First-principles data

compound & space group & case & theory & remark & result & experiment \\
\hline
barium tantalum oxide Ba5Ta4O15 & #164 & - & DD-RSH-CAM with spin-orbit coupling & - & theoretical DD-RSH-CAM E_g(min. direct) − E_g(fundamental) 0.00 eV & - \\
ZrRh3In2 intermetallic & #65 & - & DFT-r2SCAN & - & number of 5p electrons per indium atom in filled states 2.1; occupied In 5p band centre relative to E_F -3.91 eV & - \\
TbCuPb intermetallic & #186 & - & r²SCAN+SOC & The undoped crystal's own electrons and holes change the coefficient by 10 μV/K or more up to 10²⁰ per cm³ at 300 K, up to 10²⁰ at 600 K and up to 10²¹ at 900 K, and the second set's often at heavier doping and lower temperature too. Those values, of which some even have their sign reversed, hang on the overlap, and on giving electrons and holes the same relaxation time. r2SCAN can close a real gap. In the DFT code and without spin-orbit coupling, HSE06 gives these bands no gap & Seebeck tensor component S_aa at 300 K without doping -15 μV/K; Seebeck tensor component S_aa at 600 K without doping -26 μV/K; Seebeck tensor component S_aa at 900 K without doping -32 μV/K; intrinsic c-axis thermopower at 300 K -22 μV/K; intrinsic c-axis thermopower at 600 K -39 μV/K; intrinsic c-axis thermopower at 900 K -46 μV/K & - \\
bismuth chromium chloride BiCrCl6 & #5 & - & r²SCAN+U+rVV10 & - & largest local spin moment inside an integration sphere 2.73 μB & - \\
PdH & Fm-3m & (331) surface, ending in H over Pd and, on the other side, ending in Pd over H & DFT-r2SCAN & - & surface energy γ̄ (mean of top and bottom surfaces) 0.90 J/m^2; mean direction-averaged surface stress (tensile positive) 1.0 N/m & - \\
zinc telluride & #186 & 4 GPa & evGW0@r²SCAN & - & theoretical bandgap energy 2.95 eV & ZnTe (cubic, F-43m) at ambient pressure: band gap = 2.26 eV (300 K) \\
TiW2Te2Se4 & P3m1 & - & r²SCAN+rVV10 & - & minimum tungsten–selenium bond distance d_min 2.55 Å; minimum titanium–tellurium bond distance d_min 2.72 Å & - \\
Ca2Pd3AuAl4 intermetallic & #115 & - & DFT-r2SCAN & - & Ca 3d partial density of states at the Fermi level per eV per Ca atom 0.46; Pd 4d partial density of states at the Fermi level per eV per Pd atom 0.20; Au 5d partial density of states at the Fermi level per eV per Au atom 0.11; Al 3p partial density of states at the Fermi level per eV per Al atom 0.58 & - \\
bismuth scandium selenide BiScSe3 & #11 & (0 0 1) face, Se termination above Bi, from the bulk band edges & DFT-HSE06 & - & E_vac − E_CBM 4.28 eV & - \\
Hf2Pd9Cu intermetallic & #123 & - & DFT-r2SCAN & - & bare conduction-electron plasma energy E_p 3.89 eV; smallest eigenvalue of the unscreened plasma frequency tensor 2.38 eV; lowest-energy plasmon 9.42 eV; solar absorptivity of the opaque material 44 %; light transmittance τ_v of a 10 nm layer 12 %; hyperbolic bandwidth 0.00 eV & - \\
hexagonal Ru(10-11) contact on rhombohedral Ga2O3(0001), coincidence cell 2 & - & - & r²SCAN+rVV10 with HSE06 band edges & this method failed a lab check: a barrier's change between two metals on one substrate & Φ_Bn 1.24 eV; Φ_Bp 3.40 eV & - \\
orthorhombic Pt2Ge3(100)/orthorhombic CaBr2(100) interface & - & - & r²SCAN+rVV10 & - & minimum distance across the interface d_min 2.52 Å & - \\
Zn2Si2AsP3 & #5 & - & HSE06+SOC & - & Seebeck coefficient S (undoped, DOS scattering, 900 K) -223 μV/K & - \\
LaPtAg & Pnma & - & DFT-r2SCAN & - & La 5d partial density of states at the Fermi level per eV per La atom 0.67; La 4f partial density of states at the Fermi level per eV per La atom 0.076; Pt 5d partial density of states at the Fermi level per eV per Pt atom 0.10; Ag 4d partial density of states at the Fermi level per eV per Ag atom 0.032 & - \\
lanthanum tantalate & #15 & - & DFT-r2SCAN & - & electronic part of the relative permittivity (ε_el) 4.31; lowest optical phonon frequency at Γ 99 cm⁻¹; ω_max(Γ) with LO–TO splitting 820 cm⁻¹; wavenumber of the lowest infrared-active vibration 128 cm⁻¹; zero-frequency birefringence 2.38 & LaTaO4 (monoclinic P21/c): electronic permittivity = 4.63 (ceramic, 300 K, infrared reflectivity fit) \\
Ga5P3As2 & #5 & - & r²SCAN+rVV10 & doubtful: it includes the strain energy of another functional's geometry & enthalpy of formation -0.48 eV/atom & - \\
phenakite (beryllium silicate) & - & - & DFT-r2SCAN & - & V/N 8.8 Å³/atom & volume = 8.75 Å³/atom (298 K, diffraction) \\
indium gold antimonide InAu2Sb & #6 & uniaxial strain ε = +1.5% along [010] & MACE-MPA-0 (machine-learned potential) & - & wavenumber of the lowest-lying optical phonon at the Brillouin zone centre (negative if imaginary) 32.18 cm⁻¹ & - \\
lithium barium indium fluoride LiBaInF6 & #163 & - & r²SCAN shifted to the HSE06 gap & - & long-wavelength refractive index 1.45; electronic part of the relative permittivity (ε_el) 2.09; optical constant n at 589 nm 1.45; birefringence in the long-wavelength limit 0.002; Δn(589 nm) 0.002; Abbe number V_d 87 & - \\
Fe3Ir2 & I4/mmm & - & DFT-r2SCAN & - & mass per unit volume 13.85 g/cm3; energy relative to competing phases 39 meV/atom; cohesive energy 5.80 eV/atom & - \\
scandium hydroxide & #148 & - & DFT-r2SCAN & - & energy above the convex hull 0.0 meV/atom; cohesive energy 4.86 eV/atom; mass per unit volume 2.63 g/cm3 & Sc(OH)3 (Im-3): density = 2.65 g/cm³ \\
Sr4Zr3O10 & I4/mmm & - & DFT-r2SCAN & - & electron DOS mass m_de 0.95 m₀; N_C (300 K) 2.3e+19 cm⁻³; energy offset of the second conduction band from the first 0.05 eV; hole effective mass m_h* 2.4 m₀; valence band DOS mass 3.4 m₀; valence band effective density of states N_v at 300 K 1.6e+20 cm⁻³ & - \\
BeZnSn2As4 & I-42m & at 300 K & DFT-r2SCAN & - & phonon thermal conductivity along the a axis 21 W/m-K; lattice thermal conductivity κ_l in the b direction 21 W/m-K; c-axis lattice thermal conductivity 17 W/m-K & - \\
barium uranium sulfide BaU2S5 & #14 & - & DFT-r2SCAN & - & spin contribution to the total magnetic moment with SOC 3.79 μB per formula unit & - \\